Measured properties

Task: give the experimental result for CsPrCdTe3 (Cmcm, 24 atoms per cell, 293 K, diffraction).
Answer: volume of the unit cell 926.3 Å³

Q: What volume of the unit cell has been measured for CeTe (rocksalt, Fm-3m, Z = 4, x-ray diffraction)?
A: 257.3 Å³.

Q: What volume of the unit cell has been measured for LaTe (Fm-3m, Z = 4)?
A: 266.5 Å³.

Task: give the experimental result for SbP2O7 (P21/c, Z = 8, diffraction).
Answer: volume of the unit cell 1054 Å³